DFT results

## Sr2Ag4ZnGa3 [#115]
r2SCAN meta-GGA results
volume: 21.8 A^3/atom

## MgMnO(PO4) [#9]
r2SCAN+U results
shear modulus: 51.6 GPa
Young's modulus: 135 GPa
Poisson ratio (ν): 0.31
theoretical density: 3.62 g/cm³
bulk modulus of elasticity: 116 GPa
universal elastic anisotropy index: 0.92

## Y2Pt5Cu2Ga [#127]
r2SCAN meta-GGA results
(ρλ)_max (worst transport axis): 43.6 ×10⁻¹⁶ Ω m²

## InOF (indium oxide fluoride) [#70], (011)-oriented surface, alternative termination
r2SCAN meta-GGA results
remark: may be polar
E_surf: 1.27 J/m²

## film of cubic CdF2(111) on trigonal CaMg2As2(0001)
r2SCAN+rVV10 with HSE06 band edges results
ΔE_v (film relative to the substrate): -5.06 eV
ΔE_c (film relative to the substrate): -1.68 eV

## CsBiSnS3 [#11]
r2SCAN+rVV10 results
E_hull: 34 meV/atom
atomisation energy per atom: 3.45 eV/atom
theoretical density: 4.81 g/cm³
formation energy with SOC: -0.715 eV/atom

## CaScAl [P63/mmc]
r2SCAN meta-GGA results
L* value: 80
a* coordinate in CIELAB color space: -4
CIE b*: 15
C*: 15

## Mg2GeO4 [Fd-3m], Ge on Mg's site
HSE06 hybrid DFT results
remark: further charges may be stable
transition level ε(0/+2) measured from the VBM: 3.97 eV
transition level ε(0/+2) measured down from the CBM: 1.25 eV

## SrGe2O5 [#64]
r2SCAN meta-GGA results
electron DOS effective mass: 0.32 mₑ
effective density of states for electrons at T = 300 K: 4.5e+18 cm⁻³
energy separation between the two lowest conduction bands: 0.73 eV
hole effective mass: 2.2 mₑ
hole DOS effective mass: 3.8 mₑ
VB effective density of states at 300 K: 1.8e+20 cm⁻³

## wadeite (K2ZrSi3O9)
r2SCAN meta-GGA results
mean Bader atomic volume of potassium: 20.8 Å³
mean Bader atomic volume of zirconium: 9.9 Å³
mean Bader atomic volume of silicon: 2.8 Å³
mean Bader atomic volume of oxygen: 17.0 Å³

## 52.7La2O3·39.7HfO2·7.6ZrO2 glass
r2SCAN+rVV10 results
remark: a learned potential made the glass; this method failed its lab check; its conductivities tend to be low
thermal conductivity at 600 K from Allen-Feldman theory: 0.822 W/m·K

## film of cubic GaAs(111)A on rhombohedral InSe(0001), coincidence cell 2
r2SCAN+rVV10 with HSE06 band edges results
ΔE_v (film relative to the substrate): 1.30 eV
ΔE_c (film relative to the substrate): 1.49 eV

## NaCo2(SeO4)2(OH)·H2O [Cm]
HSE06 hybrid DFT results
calculated energy gap: 4.07 eV

## ZnInGaO4 (IGZO) [#160]
r2SCAN, quasi-harmonic to first order results
mean linear thermal expansion coefficient at 300 K from r2SCAN: 5.8 ppm/°C
mean linear CTE (300–1000 K, r2SCAN): 7.3 ppm/°C
average Grüneisen parameter at 300 K (r2SCAN): 1.11
thermal pressure coefficient αK_T at 300 K calculated with r²SCAN: 3.07 MPa/K

## beta-YDS [#12]
SevenNet-0 (machine-learned potential) results
E_f: -3.26 eV/atom

## Lu5Se4O [I4/mmm]
HSE06 hybrid DFT results
density of states N(E) averaged over approximately E_F ± 0.2 eV: 0.357 states/eV per atom

## Pt3Ga [#140]
DFT (PBEsol) results
volume: 14.7 A^3/atom
experimental value: Pt3Ga (P4/mbm): volume = 14.76 Å³/atom (diffraction)

## Fm-3m Au(111) on I41/a SrMoO4(112)
r2SCAN+rVV10 results
remark: this method failed a lab check: work of separation
interface separation energy: 0.530 J/m²

## Sn3Si7 [I-4m2], +3% uniaxial strain along [110]
r2SCAN meta-GGA results
mean transverse normal strain: -0.821 %

## HfZrSnSe6 [#149]
vdW-DF-C09 results
lowest optical phonon frequency at Γ (imaginary shown as negative): 36.12 cm-1

## cubic double perovskite barium bismuth oxide
r2SCAN meta-GGA results
number of 2p electrons per oxygen atom in filled states: 5.1
O 2p-band center vs. E_F (occupied states): -3.26 eV

## Al2TeSe4 [#87]
r2SCAN+rVV10 results
E_hull: 0.0 meV/atom
atomisation energy per atom: 3.69 eV/atom
theoretical density: 4.56 g/cm³
formation energy with SOC: -0.717 eV/atom

## MgTiAu2Si2 [P-6m2]
r2SCAN-L results
remark: doubtful: it includes the strain energy of another functional's geometry
E_f: -0.38 eV/atom

## film of cubic PbTe(100) on orthorhombic Si2CN4(100)
r2SCAN+rVV10 results
interface separation energy: 0.651 J/m²
shortest film–substrate distance: 2.38 Å
interface dipole: -0.508 eV

## LaTaO4 [Cmc21]
HSE06 hybrid DFT results
calculated minimum direct energy gap: 5.187 eV

## CaIn2Sb [I-4m2]
r2SCAN+rVV10 results
spectral extent of optical hyperbolicity: 0.00 eV
mean imaginary part of the interband dielectric function from 800 to 2500 nm: 57

## La3BeScS7 [#173]
r2SCAN meta-GGA results
E_f: -2.19 eV/atom

## olivine iron(III) phosphate, T = 600 K
r2SCAN+U results
a-axis lattice thermal conductivity of a single 100 nm grain: 3.0 W/m·K
intragrain lattice thermal conductivity along b for a grain size of 100 nm: 3.3 W/m·K
κ_L ∥ c (within one 100 nm grain): 3.1 W/m·K

## Co(IO3)2 (cobalt iodate) [#4]
r2SCAN and HSE06 results
remark: signs depend on the cell's orientation
d34: -27.0 pC/N
d36: 3.8 pC/N

## Ti6ZnSn [#187]
r2SCAN meta-GGA results
total magnetic moment per atom: 0.01 μ_B/atom

## MgYPt2Al2 [#164]
MACE-MPA-0 (machine-learned potential) results
c44: 31.16 GPa
isotropic Poisson ratio (VRH): 0.309
longitudinal wave speed c_L in a polycrystal: 4.124 km s⁻¹
transverse elastic wave velocity in the polycrystal: 2.167 km s⁻¹
θ_D from the mean sound velocity: 273.4 K

## BaMg3Ga2(110) slab [#12], film 8.8 angstroms in thickness
HSE06 hybrid DFT results
remark: doubtful: it includes the strain energy of another functional's geometry
E_surf: 0.85 J/m²